DFT results

compound	symmetry	case	functional	remark	result	measured
zinc blende cadmium(II) selenide	-	-	SCAN	-	atomic volume 29 Å³ per atom	CdSe (P63mc): volume 28.05 Å³/atom (diffraction)
molybdenum(IV) selenide (MoSe2)	-	nanosheet	r²SCAN	-	ionisation energy 5.6 eV	-
Ba2LaN2	R-3m	-	r2SCAN+rVV10	-	E_form -1.0 eV per atom	-
carborundum (SiC)	#156	P = 7.5 GPa	PBEsol	-	calculated direct band gap 2.739 eV	SiC (cubic, F-43m) at ambient pressure: smallest direct gap 6.0 eV (300 K)
manganese iridium beryllium germanide Mn3Ir3BeGe2	#189	-	r²SCAN	-	atomic volume 14 Å³ per atom	-
BaNi2TeO6	#149	-	r2SCAN+U	-	atomic volume 15 Å³ per atom	-
ruthenium cobalt silicide RuCoSi2	#123	-	PBEsol	-	atomic volume 11 Å³ per atom	-
chalcopyrite copper aluminum selenide	#122	-	HSE06	-	calculated Eg (direct) 2.28 eV; mass density 4.70 g/cm³; energy relative to the most stable decomposition products -77 meV/atom	band gap 2.7 eV (chalcopyrite, direct), density 4.7 g/cm³ (chalcopyrite)
BaBe2(PO4)2	P-3	-	r²SCAN	without LO-TO splitting	top zone-centre optical mode 1281 cm-1	-
rock salt rubidium bromide	-	P = 1.5 GPa	rSCAN	without LO-TO splitting	top zone-centre optical mode 107 cm-1	RbBr (Fm-3m): highest zone-centre phonon 88 cm⁻¹ (film, far-infrared transmission)
Al3PS3	#25	-	HSE06	-	atomic volume 22 Å³ per atom	-
sodium nickel tin oxide Na6Ni3Sn7O20	#11	-	r2SCAN+U	the magnetic order is undecided	largest atomic magnetic moment 1.69 μB; magnetisation μ0M 0.00 T; energy advantage of parallel spin alignment over the best alternative arrangement 0.0 meV per magnetic atom	-
WCl6	R3m	-	r2SCAN+rVV10	-	mass density 2.90 g/cm³; atomization energy per atom 3.24 eV per atom	WCl6 (phase not stated): density 3.52 g/cm³ (hexagonal)
silver tantalum sulfide Ag3TaS4	#31	-	r²SCAN	-	E_form -0.6 eV per atom	-
tungsten monophosphide (WP)	#187	-	PBE	-	rigidity modulus 142 GPa; E 356 GPa	-
LiWO2N	#9	-	r2SCAN, of the electrons alone, at long wavelengths	-	Δn 0.261; optical refractive index 2.531	-
BaHSBr	#186	-	r²SCAN	-	electronic part of the relative permittivity (εel) 3.16	-
intermetallic TaMo2	#139	cell parameters taken from WMo2	PBEsol	-	electronic DOS in a window of about ±0.2 eV centered on the Fermi energy 0.423 states/eV per atom; average band velocity magnitude at EF 8.154 10⁵ m/s; Hill shear modulus 129.0 GPa; VRH-averaged elastic modulus E 338.5 GPa; C11 510.8 GPa; C12 194.0 GPa	-
wurtzite magnesium telluride(11-20) surface	-	13.7 Å thick film	PBE0@PBE	-	surface ionisation energy 6.7 eV	-
aluminum uranium oxide Al2UO6	#162	temperature: 300	Boltzmann equation in PBEsol	-	orientation-averaged κ_lat at T = 300 K from PBEsol 20.8 W/m-K	-
tantalum niobium carbide Ta2NbC3	#139	-	PBE	-	E_form -0.6 eV per atom	-
L10 NiAu	-	-	PBEsol	-	largest atomic magnetic moment 0.33 μB; magnetisation μ0M 0.14 T; magnitude of the spin polarization at the Fermi level 71 %; energy advantage of parallel spin alignment over the best alternative arrangement 5 meV per magnetic atom	-
potassium lead vanadium oxide KPbVO4	#2	-	r²SCAN	-	mass density 5.07 g/cm³; energy relative to the most stable decomposition products 16 meV/atom; atomization energy per atom 5.03 eV per atom	-
intermetallic BaBi3	#221	-	r2SCAN+rVV10	-	magnetic moment 0.0 μB per atom	-
scandium nickel phosphide ScNiP	#62	-	r²SCAN	-	atomic volume 14 Å³ per atom	-
ordered Sc0.75Al0.25N	#166	-	PBEsol	doubtful: the gap is so narrow that the bands may be crossed or inverted	calculated direct band gap 1.406 eV	-
rubidium aluminum bromide RbAlBr4	#62	-	r²SCAN	-	mass density 3.27 g/cm³; energy relative to the most stable decomposition products -110 meV/atom; atomization energy per atom 3.22 eV per atom	-
calcium palladium sulfide Ca15PdS16	#229	-	r²SCAN	-	magnetic moment 0.0 μB per atom	-
CsCl-type rhodium aluminide	-	P = 1.5 GPa	PBEsol	-	bulk modulus B 220 GPa	-
La4AsO4I	#123	temperature: 300	Boltzmann equation in PET-MAD, on a structure that the potential relaxed and DFT didn't	-	direction-averaged lattice thermal conductivity at 300 K from the phonon BTE with a machine-learning interatomic potential 7.18 W/m-K; BTE-calculated κ_latt in the direction of easiest heat flow at 300 K (ML interatomic potential) 9.64 W/m-K; smallest eigenvalue of κ_lat (ML potential, phonon BTE, T = 300 K) 2.25 W/m-K; κL anisotropy (max/min) at 300 K from the phonon BTE with an ML potential 4.29; isotropic average of κl at 300 K in the absence of isotopic disorder (MLFF-based Boltzmann transport calculation) 7.18 W/m-K; MLIP-BTE average phonon linewidth normalized by frequency at 300 K 1.3 %	-
potassium aluminium tetrafluoride (KAlF4)	#88	-	PBE	-	atomic volume 17 Å³ per atom	KAlF4 (P4/mbm): volume 13.06 Å³/atom (diffraction)
Cd4B6O13	#217	element: Cd	r2SCAN, harmonic	-	lowest zone-center optical phonon frequency from r2SCAN (imaginary modes shown as negative) 81 cm-1; ω_max(Γ) (r2SCAN, no LO-TO splitting) 1067 cm-1; lowest r2SCAN phonon frequency at zone-boundary points q = G/2 (negative if imaginary) 70 cm-1; softest unstable phonon frequency calculated with the r2SCAN functional (negative, or 0 if there is none) 0 cm-1; maximum phonon wavenumber at the r2SCAN level 1125 cm-1; mode-averaged phonon frequency ω_avg from the r2SCAN meta-GGA 550 cm-1	-